Computed values

When rock-salt calcium selenide (space group Fm-3m) (under 4 GPa) is calculated with GW (G₀W₀@PBE), the calculated smallest direct gap is 4.467 eV. In the lab, CaSe (Fm-3m) at ambient pressure shows a smallest direct gap of 4.9 eV.
We ran HSE06+D3(BJ) on Ga2AlN3 (space group P3m1) and found that its calculated smallest direct gap is 3.656 eV. In experiments on Ga2AlN3 (alloy, P63mc), the band gap is 4.09 eV (film, photoluminescence peak).
When α-PbO (space group P4/nmm) (+2.25% biaxial strain in the (001) plane) is calculated with PBE0@PBE, the calculated smallest direct gap is 3.877 eV. Experimentally, unstrained PbO (P4/nmm) has a smallest direct gap of 2.84 eV (300 K, optical absorption).
We ran LDA on ScAlNb2O8 (space group C222) and found that its calculated smallest direct gap is 1.869 eV.
When magnesium tin nitride (space group P3m1) is calculated with HSE03, the calculated smallest direct gap is 0.431 eV. In the lab, MgSnN2 (alloy, Fm-3m) shows a band gap of 2.3 eV.
We ran HSE06@PBE on rhombohedral lanthanum gallate and found that its calculated smallest direct gap is 5.461 eV. As measured, LaGaO3 (Pnma) has a band gap of 4.4 eV.
We ran HSE06@PBE on Pb2HfSnO6 (space group P4/mmm) (under 5 GPa) and found that its calculated smallest direct gap is 3.628 eV.
We ran HSE06@PBE on Ge2HfZrO6 (space group P4mm) and found that its calculated smallest direct gap is 3.209 eV.
We ran GW (G₀W₀@PBE) on antifluorite sodium telluride and found that its calculated smallest direct gap is 3.507 eV.
When rock-salt lead selenide (+4.5% [001] uniaxial strain) is calculated with PBEsol, the calculated smallest direct gap is 0.232 eV. Experimentally, unstrained PbSe (rocksalt, Fm-3m) has a smallest direct gap of 0.29 eV (300 K, direct).
We ran GW (G₀W₀@PBEsol) on GaAl2Sb2As (space group I-4m2) and found that its calculated smallest direct gap is 1.043 eV.
We ran PBEsol on SnGeO4 (space group Cmmm) and found that its calculated smallest direct gap is 0.968 eV.